First-principles data

Crystal; Symmetry; Case; expt.; Theory; Calculated band gap [eV]
In4ScLi3; R-3m; -; -; DFT-r2SCAN; 0.00
Al2Se3; Cc; -2% biaxial strain in the (001) plane; unstrained Al2Se3 (Cc): band gap 3.1 eV; HISS; 3.49
InMg2CuSe4; Cm; -; -; DFT-HSE06; 1.03
WNbC; P3m1; -; -; DFT-HSE06; 0.00
Al2InBr8; C2/m; -; -; r2SCAN+rVV10; 0.44
RbCdScCl6; P-31c; -; -; r2SCAN+rVV10; 4.20
CsRbTlBr3; P21/m; -; -; r2SCAN+rVV10; 3.47
YPt6Sn; P4/mmm; -; -; DFT-r2SCAN; 0.00